Computed values

Crystal; Space group; Case; observed; Theory; Isochoric heat capacity at T = 298 K from harmonic lattice dynamics (DFT-PBEsol) [J/(mol K)]
hexagonal LiBeSb; P63mc, #186; element: Sb; -; PBEsol, harmonic, at constant volume; 63.6
Li2NiP2; I-4m2; -; -; PBEsol, harmonic, at constant volume; 104.5
orthorhombic ReRuOs2; Pmm2, #25; element: Ru; -; PBEsol, harmonic, at constant volume; 93.6
Ta6BeSn2; P-62m; element: Sn; -; PBEsol, harmonic, at constant volume; 205.2
tetragonal NdAuSb2; P4/nmm, #129; -; -; PBEsol, harmonic, at constant volume; 97.6
cubic Cs2HgZnF6; Fm-3m, #225; -; -; PBEsol, harmonic, at constant volume; 233
tetragonal BaTmCuFeO5; P4mm, #99; -; -; PBEsol, harmonic, at constant volume; 188.1
tetragonal Ti2WGe2; P4/mbm, #127; element: Ge; -; PBEsol, harmonic, at constant volume; 113.5
tetragonal BaMg4GeSb2; P4/mmm, #123; element: Ba; -; PBEsol, harmonic, at constant volume; 188.8
orthorhombic RbSm2CuS4; Cmcm, #63; -; -; PBEsol, harmonic, at constant volume; 186.4
SrHfO3; Pnma; element: Sr; heat capacity 103.9 J/(mol K) (300 K); PBEsol, harmonic, at constant volume; 102.5
tetragonal BaHoCu2O5; P4/mmm, #123; -; -; PBEsol, harmonic, at constant volume; 189.9
orthorhombic Cs2KNaTe2; Cmcm, #63; element: Cs; -; PBEsol, harmonic, at constant volume; 147.6
Li2SiF6; P42/m; -; -; PBEsol, harmonic, at constant volume; 170.1
rhombohedral LiBeN; R3m, #160; -; -; PBEsol, harmonic, at constant volume; 43.2
hexagonal SrCo2Al9; P6/mmm, #191; element: Al; -; PBEsol, harmonic, at constant volume; 264
rhombohedral Tm2CuNiO6; R3, #146; -; -; PBEsol, harmonic, at constant volume; 198
tetragonal LaAu2; I4/mmm, #139; -; -; PBEsol, harmonic, at constant volume; 73.8
rhombohedral CaY2Co2; R-3m, #166; element: Ca; -; PBEsol, harmonic, at constant volume; 119.0
cubic ThS; Fm-3m, #225; element: Th; heat capacity 48.3 J/(mol K) (298 K, adiabatic calorimetry); PBEsol, harmonic, at constant volume; 45.6
cubic Os2AlSi; Fm-3m, #225; -; -; PBEsol, harmonic, at constant volume; 88.8
orthorhombic CsAc2CuSe3S; Cmcm, #63; element: Cu; -; PBEsol, harmonic, at constant volume; 193.6
tetragonal Mg2NiPdSb2; P-4m2, #115; -; -; PBEsol, harmonic, at constant volume; 141.0
tetragonal CaPd2Ge2; I4/mmm, #139; element: Ge; heat capacity 123 J/(mol K) (ThCr2Si2-type tetragonal, single crystal, 300 K, relaxation calorimetry); PBEsol, harmonic, at constant volume; 119.0
cubic Ta2WRu; Fm-3m, #225; -; -; PBEsol, harmonic, at constant volume; 94.4
Gd2CuCoO6; R-3; -; -; PBEsol, harmonic, at constant volume; 202
hexagonal UMoB4; P6/mmm, #191; -; -; PBEsol, harmonic, at constant volume; 98.4
rhombohedral TmCuO3; R3c, #161; -; -; PBEsol, harmonic, at constant volume; 100.5
orthorhombic HfGe; Cmcm, #63; element: Ge; -; PBEsol, harmonic, at constant volume; 47.2
orthorhombic CaGa; Cmcm, #63; -; -; PBEsol, harmonic, at constant volume; 48.0
tetragonal BaSmFe2O5; P4/mmm, #123; -; -; PBEsol, harmonic, at constant volume; 191.7
triclinic LiGaF3; P-1, #2; -; -; PBEsol, harmonic, at constant volume; 104.5